K5Ti2S6 in C2/c
functional: r2SCAN+rVV10
distance to the convex hull: 13 meV atom⁻¹
cohesive energy per atom: 4.11 eV per atom
ρ: 2.05 g/cc

Cd2ScTaO6 in P21/c
functional: DFT (r2SCAN)
distance to the convex hull: 0.0 meV atom⁻¹
cohesive energy per atom: 5.71 eV per atom
ρ: 7.59 g/cc
formation enthalpy with spin-orbit coupling: -2.593 eV per atom

Rb2LaReN4 in I-4
functional: DFT (r2SCAN)
distance to the convex hull: 0.0 meV atom⁻¹
cohesive energy per atom: 4.76 eV per atom
ρ: 5.34 g/cc
formation enthalpy with spin-orbit coupling: -0.740 eV per atom

La2ZnPdO6 in P21/c
functional: DFT (r2SCAN)
distance to the convex hull: 0.0 meV atom⁻¹
cohesive energy per atom: 5.47 eV per atom
ρ: 7.27 g/cc

Sr4IrGe in C2/c
functional: DFT (r2SCAN)
distance to the convex hull: 86 meV atom⁻¹
cohesive energy per atom: 3.40 eV per atom
ρ: 5.07 g/cc
formation enthalpy with spin-orbit coupling: -0.355 eV per atom

K2CdVCl6 in Fm-3m
functional: r2SCAN+U+rVV10
distance to the convex hull: 58 meV atom⁻¹
ρ: 2.93 g/cc

1:2 ordered perovskite barium nickel niobate
functional: r2SCAN+U
distance to the convex hull: 0.0 meV atom⁻¹
ρ: 6.51 g/cc
observed: density = 6.554 g/cm³ (1:2 ordered hexagonal perovskite, theoretical density from lattice parameters)

Sr2CaCl6 in P42/mnm
functional: r2SCAN+rVV10
distance to the convex hull: 60 meV atom⁻¹
cohesive energy per atom: 4.38 eV per atom
ρ: 2.53 g/cc

La3ZnAlSe7 in P63
functional: r2SCAN+rVV10
distance to the convex hull: 1 meV atom⁻¹
cohesive energy per atom: 4.92 eV per atom
ρ: 5.67 g/cc

KTl2NpF8 in I-4m2
functional: r2SCAN+U
distance to the convex hull: 78 meV atom⁻¹
ρ: 6.33 g/cc

potassium hexafluoroplatinate(IV) (K2PtF6) in P-3m1
functional: DFT (r2SCAN)
distance to the convex hull: 0.0 meV atom⁻¹
cohesive energy per atom: 3.79 eV per atom
ρ: 4.88 g/cc
formation enthalpy with spin-orbit coupling: -2.399 eV per atom
observed: formation enthalpy = -2055 kJ/mol (at 298 K, by solution calorimetry)

MgFe2PdO6 in R3
functional: r2SCAN+U
distance to the convex hull: 34 meV atom⁻¹
ρ: 5.45 g/cc